DFT (r2SCAN) predicts that In<sub>7</sub>Nb<sub>2</sub>C [R3m, no. 160] has a mean absorption of a small sphere in water from 700 to 1350 nm of 2.0 μm² per μm³ and a mean absorption of a small sphere in water from 400 to 700 nm of 8.1 μm² per μm³.

linear response in PBEsol predicts that ThLa<sub>2</sub> [R-3m, no. 166] has an electron-phonon coupling λ of 0.91.

r2SCAN+rVV10 gives ThIF<sub>3</sub> [P2<sub>1</sub>/m, no. 11] a density of 7.01 g/cm³ and a cohesive energy of 5.74 eV/atom.

DFT (r2SCAN) gives LiH<sub>2</sub>PO<sub>4</sub> [Pna2<sub>1</sub>, no. 33] a largest coupling of a longitudinal thickness vibration of 2.5 %, a largest longitudinal piezoelectric strain coefficient of 4.3 pC/N, a largest longitudinal piezoelectric stress coefficient of 0.27 C/m², a largest transverse coefficient e31,f of a clamped film of 0.09 C/m², a largest longitudinal piezoelectric voltage coefficient of 95.0 mV m/N and a largest harvesting figure e31,f²/ε of 0.2 GPa.

DFT-PBEsol gives the (11-20) V<sub>2</sub>ZrCN<sub>2</sub> surface [P3m1, no. 156] (7.6 Å film) a work function of 3.47 eV.

DFT (r2SCAN) gives RhMgTe [F-43m, no. 216] a logarithmic mean energy of the phonons that couple of 12.2 meV, a London penetration depth without defects in r2SCAN of 47 nm, a coherence length without defects in r2SCAN of 993 nm and a product of λ and the phonons' mean square energy in r2SCAN of 106 meV².

DFT-PBEsol predicts that L12 TaCo3 [Pm-3m] (+1% uniaxial strain along [001]) has a resistivity times mean free path, ρλ (in the basal plane) of 9.495 10⁻¹⁶ Ω m², a resistivity times mean free path, ρλ (along c) of 9.364 10⁻¹⁶ Ω m², an energy relative to the unstrained cell of 1.015 meV/atom and a uniaxial stress, positive in tension of 2.785 GPa.

DFT (r2SCAN) gives RhRu<sub>2</sub>MnSm<sub>2</sub>Si<sub>4</sub> [C222, no. 21] a volume of 16.8 Å³/atom.

DFT (r2SCAN) predicts that HfCaNa<sub>2</sub>F<sub>8</sub> [I-4, no. 82] has a density of 4.45 g/cm³, an energy above competing phases of 24 meV/atom and a cohesive energy of 5.26 eV/atom.

SevenNet-0 (machine-learned potential) gives phi-In<sub>2</sub>Ag [I4/mcm, no. 140] an energy of formation of -0.05 eV/atom.

DFT-PBE predicts that Pt<sub>2</sub>EuBa<sub>2</sub> [P-3m1, no. 164] has a largest atomic moment of 6.63 μB, a magnetisation of 0.00 T, a size of the spin polarisation at Fermi level of 0.0 % and a lead of parallel spins over the best other order of -1 meV per magnetic atom.

HSE06+D3 gives ordered Zn<sub>2</sub>SeI<sub>1.5</sub>Br<sub>0.5</sub> [Pmm2, no. 25] a volume of 28.5 Å³/atom.

DFT (r2SCAN) gives TlC<sub>4</sub>N<sub>3</sub> [R-3c, no. 167] a static permittivity of 9.0.

EAM (force field) predicts that FeCoNi2 [Pmma] has a volume of 11.2 Å³/atom.

r2SCAN+rVV10 gives CsOH [Cmc2<sub>1</sub>, no. 36] a change of the mean refractive index with pressure of 20.65 10⁻³ per GPa, a largest stress-optic coefficient of 11.5 per TPa, a largest acousto-optic figure of merit for longitudinal sound of 16.45 10⁻¹⁵ s³/kg and a largest Brillouin figure n⁷p²/ρv of 180.4 10⁻⁹ m² s/kg.

DFT-PBE predicts that rock salt CsF has a volume of 28.5 Å³/atom. In the lab, it shows a volume of 27.11 Å³/atom (diffraction).